- brownmillerite Sr2MnGaO5, evaluated at temperature T = 300 K: r2SCAN+U a-axis phonon thermal conductivity κph 3.0 W m-1 K-1, lattice thermal conductivity along [010] 3.5 W m-1 K-1, lattice thermal conductivity along the c axis 4.3 W m-1 K-1
- orthorhombic CoPt3O6 (space group No. 65), evaluated at temperature T = 600 K: r2SCAN+U lattice thermal conductivity 13 W m-1 K-1, isotopically pure lattice thermal conductivity 13 W m-1 K-1, lattice thermal conductivity at a crystallite size of 100 nm 8.1 W m-1 K-1, phonon thermal diffusivity Dph 3.9 mm²/s, volumetric heat capacity at constant volume 3.38 MJ/(m³ K), heat-capacity-weighted anharmonic linewidth-to-frequency ratio in percent 2.1
- 2H beta-GaSe, evaluated at temperature T = 600 K: r2SCAN+rVV10 lattice thermal conductivity 8.2 W m-1 K-1, isotopically pure lattice thermal conductivity 8.4 W m-1 K-1, lattice thermal conductivity at a crystallite size of 100 nm 4.8 W m-1 K-1, phonon thermal diffusivity Dph 5.0 mm²/s, volumetric heat capacity at constant volume 1.66 MJ/(m³ K), heat-capacity-weighted anharmonic linewidth-to-frequency ratio in percent 1.7
- orthorhombic BaH2, evaluated at temperature T = 300 K: r²SCAN a-axis phonon thermal conductivity κph 5.2 W m-1 K-1, lattice thermal conductivity along [010] 5.8 W m-1 K-1, lattice thermal conductivity along the c axis 5.4 W m-1 K-1
- monoclinic Mn2Pd3O8 (space group No. 12), evaluated at temperature T = 600 K: r2SCAN+U a-axis phonon thermal conductivity κph 4.9 W m-1 K-1, lattice thermal conductivity along [010] 8.9 W m-1 K-1, lattice thermal conductivity along the c axis 9.7 W m-1 K-1
- tetragonal ZnGa2SiAs4 (space group No. 121), evaluated at temperature T = 600 K: r²SCAN a-axis phonon thermal conductivity κph 11 W m-1 K-1, lattice thermal conductivity along [010] 11 W m-1 K-1, lattice thermal conductivity along the c axis 11 W m-1 K-1
- olivine MgMnSiO4, evaluated at temperature T = 300 K: r2SCAN+U a-axis phonon thermal conductivity κph 3.5 W m-1 K-1, lattice thermal conductivity along [010] 7.1 W m-1 K-1, lattice thermal conductivity along the c axis 7.4 W m-1 K-1
- Sr5Ga6O14 (space group P21/c), at 300 K: r²SCAN a-axis phonon thermal conductivity κph 1.6 W m-1 K-1, lattice thermal conductivity along [010] 1.6 W m-1 K-1, lattice thermal conductivity along the c axis 1.1 W m-1 K-1
- triclinic Ba2WN3 (space group No. 2), evaluated at temperature T = 600 K: r²SCAN lattice thermal conductivity 1.4 W m-1 K-1, isotopically pure lattice thermal conductivity 1.4 W m-1 K-1, lattice thermal conductivity at a crystallite size of 100 nm 1.2 W m-1 K-1, phonon thermal diffusivity Dph 0.73 mm²/s, volumetric heat capacity at constant volume 1.98 MJ/(m³ K), heat-capacity-weighted anharmonic linewidth-to-frequency ratio in percent 5.1
- double perovskite Sr2CoUO6, evaluated at temperature T = 600 K: r2SCAN+U a-axis phonon thermal conductivity κph 2.0 W m-1 K-1, lattice thermal conductivity along [010] 1.8 W m-1 K-1, lattice thermal conductivity along the c axis 1.9 W m-1 K-1
- hexagonal Ce3MnGaS7 (space group No. 173), evaluated at temperature T = 300 K: r²SCAN lattice thermal conductivity 1.8 W m-1 K-1, isotopically pure lattice thermal conductivity 1.8 W m-1 K-1, lattice thermal conductivity at a crystallite size of 100 nm 1.2 W m-1 K-1, phonon thermal diffusivity Dph 1.0 mm²/s, volumetric heat capacity at constant volume 1.70 MJ/(m³ K), heat-capacity-weighted anharmonic linewidth-to-frequency ratio in percent 2.7
- trigonal Mg2Al2Te2S3 (space group No. 164), evaluated at temperature T = 300 K: r2SCAN+rVV10 lattice thermal conductivity 3.7 W m-1 K-1, isotopically pure lattice thermal conductivity 3.8 W m-1 K-1, lattice thermal conductivity at a crystallite size of 100 nm 2.8 W m-1 K-1, phonon thermal diffusivity Dph 2.4 mm²/s, volumetric heat capacity at constant volume 1.56 MJ/(m³ K), heat-capacity-weighted anharmonic linewidth-to-frequency ratio in percent 3.4
- In(SeO3)F (space group P-1), at 300 K: r²SCAN a-axis phonon thermal conductivity κph 2.9 W m-1 K-1, lattice thermal conductivity along [010] 2.8 W m-1 K-1, lattice thermal conductivity along the c axis 2.7 W m-1 K-1
- In2TeS4 (space group I4/m), at 600 K: r2SCAN+rVV10 a-axis phonon thermal conductivity κph 1.9 W m-1 K-1, lattice thermal conductivity along [010] 1.9 W m-1 K-1, lattice thermal conductivity along the c axis 2.1 W m-1 K-1
- monoclinic ThSe3 (space group No. 11), evaluated at temperature T = 600 K: r2SCAN+rVV10 a-axis phonon thermal conductivity κph 1.4 W m-1 K-1, lattice thermal conductivity along [010] 2.1 W m-1 K-1, lattice thermal conductivity along the c axis 0.37 W m-1 K-1
- monoclinic Sr3B2S6 (space group No. 15), evaluated at temperature T = 600 K: r²SCAN a-axis phonon thermal conductivity κph 0.98 W m-1 K-1, lattice thermal conductivity along [010] 0.88 W m-1 K-1, lattice thermal conductivity along the c axis 0.83 W m-1 K-1
- orthorhombic BaGa2Te2S2 (space group No. 66), evaluated at temperature T = 600 K: r2SCAN+rVV10 lattice thermal conductivity 0.76 W m-1 K-1, isotopically pure lattice thermal conductivity 0.76 W m-1 K-1, lattice thermal conductivity at a crystallite size of 100 nm 0.67 W m-1 K-1, phonon thermal diffusivity Dph 0.58 mm²/s, volumetric heat capacity at constant volume 1.32 MJ/(m³ K), heat-capacity-weighted anharmonic linewidth-to-frequency ratio in percent 4.7
- CrVO4-type FePO4, evaluated at temperature T = 300 K: r2SCAN+U lattice thermal conductivity 8.8 W m-1 K-1, isotopically pure lattice thermal conductivity 8.8 W m-1 K-1, lattice thermal conductivity at a crystallite size of 100 nm 6.0 W m-1 K-1, phonon thermal diffusivity Dph 3.5 mm²/s, volumetric heat capacity at constant volume 2.50 MJ/(m³ K), heat-capacity-weighted anharmonic linewidth-to-frequency ratio in percent 2.1
- monoclinic SrVO(PO4) (space group No. 15), evaluated at temperature T = 600 K: r2SCAN+U lattice thermal conductivity 2.3 W m-1 K-1, isotopically pure lattice thermal conductivity 2.3 W m-1 K-1, lattice thermal conductivity at a crystallite size of 100 nm 2.1 W m-1 K-1, phonon thermal diffusivity Dph 0.76 mm²/s, volumetric heat capacity at constant volume 3.03 MJ/(m³ K), heat-capacity-weighted anharmonic linewidth-to-frequency ratio in percent 4.4
- monoclinic Sr4GeN4 (space group No. 14), evaluated at temperature T = 600 K: r²SCAN a-axis phonon thermal conductivity κph 1.4 W m-1 K-1, lattice thermal conductivity along [010] 1.1 W m-1 K-1, lattice thermal conductivity along the c axis 1.1 W m-1 K-1
- trigonal InHfTaO6 (space group No. 163), evaluated at temperature T = 600 K: r²SCAN a-axis phonon thermal conductivity κph 4.2 W m-1 K-1, lattice thermal conductivity along [010] 4.2 W m-1 K-1, lattice thermal conductivity along the c axis 3.3 W m-1 K-1
- tetragonal AgCuZnSnTe4 (space group No. 82), evaluated at temperature T = 300 K: r2SCAN+rVV10 lattice thermal conductivity 3.4 W m-1 K-1, isotopically pure lattice thermal conductivity 3.4 W m-1 K-1, lattice thermal conductivity at a crystallite size of 100 nm 1.8 W m-1 K-1, phonon thermal diffusivity Dph 2.5 mm²/s, volumetric heat capacity at constant volume 1.35 MJ/(m³ K), heat-capacity-weighted anharmonic linewidth-to-frequency ratio in percent 2.0
- monoclinic AlTaO4 (space group No. 12), evaluated at temperature T = 300 K: r²SCAN a-axis phonon thermal conductivity κph 15 W m-1 K-1, lattice thermal conductivity along [010] 23 W m-1 K-1, lattice thermal conductivity along the c axis 15 W m-1 K-1 [expt.: thermal conductivity 3.9 W/(m K) (polycrystal, 94.5% dense, 298 K, laser flash with DSC heat capacity)]
- CaGa2As2 (space group P63/mmc), at 300 K: r²SCAN lattice thermal conductivity 7.3 W m-1 K-1, isotopically pure lattice thermal conductivity 7.4 W m-1 K-1, lattice thermal conductivity at a crystallite size of 100 nm 4.9 W m-1 K-1, phonon thermal diffusivity Dph 4.3 mm²/s, volumetric heat capacity at constant volume 1.71 MJ/(m³ K), heat-capacity-weighted anharmonic linewidth-to-frequency ratio in percent 0.93
- orthorhombic Y3RuO7 (space group No. 38), evaluated at temperature T = 300 K: r²SCAN a-axis phonon thermal conductivity κph 3.2 W m-1 K-1, lattice thermal conductivity along [010] 2.0 W m-1 K-1, lattice thermal conductivity along the c axis 1.8 W m-1 K-1
- orthorhombic Bi2GeO5 (space group No. 36), evaluated at temperature T = 300 K: r²SCAN a-axis phonon thermal conductivity κph 1.1 W m-1 K-1, lattice thermal conductivity along [010] 1.5 W m-1 K-1, lattice thermal conductivity along the c axis 1.9 W m-1 K-1
- monoclinic NiAu2F8 (space group No. 14), evaluated at temperature T = 300 K: r2SCAN+U a-axis phonon thermal conductivity κph 2.7 W m-1 K-1, lattice thermal conductivity along [010] 0.95 W m-1 K-1, lattice thermal conductivity along the c axis 2.1 W m-1 K-1
- cubic Ba2InOsO6 (space group No. 225), evaluated at temperature T = 600 K: r²SCAN lattice thermal conductivity 2.9 W m-1 K-1, isotopically pure lattice thermal conductivity 2.9 W m-1 K-1, lattice thermal conductivity at a crystallite size of 100 nm 2.5 W m-1 K-1, phonon thermal diffusivity Dph 1.0 mm²/s, volumetric heat capacity at constant volume 2.81 MJ/(m³ K), heat-capacity-weighted anharmonic linewidth-to-frequency ratio in percent 5.9
- triclinic BaCoP2O7 (space group No. 2), evaluated at temperature T = 600 K: r2SCAN+U lattice thermal conductivity 1.2 W m-1 K-1, isotopically pure lattice thermal conductivity 1.2 W m-1 K-1, lattice thermal conductivity at a crystallite size of 100 nm 1.1 W m-1 K-1, phonon thermal diffusivity Dph 0.43 mm²/s, volumetric heat capacity at constant volume 2.74 MJ/(m³ K), heat-capacity-weighted anharmonic linewidth-to-frequency ratio in percent 5.5
- trigonal CsCu3S2 (space group No. 164), evaluated at temperature T = 300 K: r2SCAN+rVV10 a-axis phonon thermal conductivity κph 2.1 W m-1 K-1, lattice thermal conductivity along [010] 2.1 W m-1 K-1, lattice thermal conductivity along the c axis 1.5 W m-1 K-1
- PbO-type FeSe, evaluated at temperature T = 300 K: r2SCAN+rVV10 a-axis phonon thermal conductivity κph 9.0 W m-1 K-1, lattice thermal conductivity along [010] 9.0 W m-1 K-1, lattice thermal conductivity along the c axis 1.5 W m-1 K-1
- orthorhombic PrGaO3 (space group No. 62), evaluated at temperature T = 300 K: r²SCAN a-axis phonon thermal conductivity κph 5.1 W m-1 K-1, lattice thermal conductivity along [010] 5.8 W m-1 K-1, lattice thermal conductivity along the c axis 6.6 W m-1 K-1